DFT results

DFT (r2SCAN) gives Sr2CuO2F (R-3m, no. 166) a lowest optical phonon at the zone centre (negative if imaginary) of 63.31 cm⁻¹.
r2SCAN+rVV10 gives Ba2CaPd3Bi4 (P-4m2, no. 115) a volume of 28.2 Å³ per atom.
MS2 gives MgLaPd2Si (I-4m2, no. 119) a density of states within about 0.2 eV of the Fermi level of 0.614 states/eV per atom.
In the lab, Ga2AlN3 (alloy, P63mc) shows a band gap of 4.09 eV (film, photoluminescence peak). r2SCAN+rVV10 predicts that Ga2AlN3 (Cm, no. 8) (Cm ordering, 39% unlike pairs) has a calculated band gap of 3.00 eV.